Computed values

Calculations on the Zr_i defect in zirconium oxide (P42/nmc, no. 137) (Δμ at the growth limit of lowest defect ΔHf) with r²SCAN with HSE06 band edges (remark: further charges may be stable) yield a formation energy with Fermi level at valence band top (charge +4) of -11.91 eV, a formation energy with Fermi level at valence band top (charge +3) of -8.20 eV, a formation energy with Fermi level at valence band top (charge +2) of -4.48 eV, a formation energy with Fermi level at valence band top (charge +1) of -0.45 eV and a formation energy with Fermi level at valence band top (charge 0) of 3.71 eV.
Calculations on Cd5MgSe2Te4 (P3m1, no. 156) with HSE06 yield a theoretical band gap of 1.29 eV.
Calculations on Ga2Sn2S5 (Pna21) with r2SCAN yield a lattice constant a of 12.554 Å, a lattice constant b of 6.328 Å and a lattice constant c of 10.973 Å. When it is measured, a = 12.41, b = 6.22, c = 10.88 Å (diffraction, on the paper's own axes).
Calculations on the yttrium magnesium carbide Y3MgC (Pm-3m, no. 221) with r2SCAN yield a field gradient Vzz (Y) of -21.5 ×10²¹ V/m², a field gradient's asymmetry (Y) of 0.00, a field gradient Vzz (Mg) of 0.00 ×10²¹ V/m² and a field gradient Vzz (C) of 0.00 ×10²¹ V/m².